compound  symmetry  system  method  V/N [Å³/atom]  experimental value
Y3Ga0.5Al0.5C  Pm-3m  randomly mixed alloy  r2SCAN  23.1  -
Ti2PtAuIn2  P-6m2  -  BEEF-vdW  18.6  -
Sn3S2Te  P-3m1  -  optB88-vdW  28.2  -
Hf2ZrMn  P4/mmm  -  r2SCAN  20.6  -
ε-Cu3Sn  Cmcm  -  HSE06+D3  13.4  volume = 14.29 Å³/atom (293 K, diffraction)
VReS4  R3m  -  rev-vdW-DF2  16.6  -
ZrBaN2  P4/nmm  at 16 gigapascals  BLYP  16.8  -
In2ScNaBr6  R3  -  r2SCAN+rVV10  31.0  -